First-principles data

- TaHg2LiF8 (space group #2): HSE06, of the electrons alone, at long wavelengths Δn 0.214, refractive index 1.510
- TiGe (space group #194): DFT (LDA) density of states within about 0.2 eV of the Fermi energy 0.270 states/eV per atom
- FeSi-type ruthenium monosilicide: GW (G0W0@PBE) (remark: doubtful: the step to a band edge, which was taken from another method's bands, may not hold here) theoretical direct gap E_g,dir 0.424 eV [observed: band gap 0.31 eV (activated resistivity)]
- B2 HfCo (space group Pm-3m), no spin: DFT (r2SCAN) rigidity modulus 51 GPa, elastic modulus 138 GPa
- rutile germanium oxide, biaxial ε_∥ = +0.5%, (001) plane: PBE0 theoretical direct gap E_g,dir 4.281 eV [observed: unstrained GeO2 (rutile, P42/mnm): band gap 4.6 eV]
- Pd2SrSb2 (space group #129): r2SCAN+rVV10 rigidity modulus 20 GPa, elastic modulus 57 GPa
- KMn2Be2As3 (space group P4mm): DFT (r2SCAN) largest site-resolved magnetic moment 3.82 μ_B, J_s 0.00 T, min(E_non-FM) − E_FM -439 meV per magnetic atom
- Sc2O2ICl (space group #25): r2SCAN+D4 electron density-of-states effective mass 3.24 mₑ, minimum interband spacing to the next-higher band over near-edge electron states 0.32 eV, lightest principal electron mass 0.78 mₑ, energy separation to the next conduction band at the CBM 0.40 eV, hole density-of-states effective mass 2.76 mₑ, minimum energy spacing between the highest and second-highest valence bands near the band edge 1.74 eV